bcc Ta by PET-OMat-S (machine-learned potential) -> mean atomic volume 18.2 A^3/atom; vs measured: volume = 18.01 Å³/atom (diffraction)
Cr2MnO4 (space group Fd-3m, cubic) by r²SCAN -> mean atomic volume 10.6 A^3/atom; vs measured: volume = 10.72 Å³/atom (diffraction)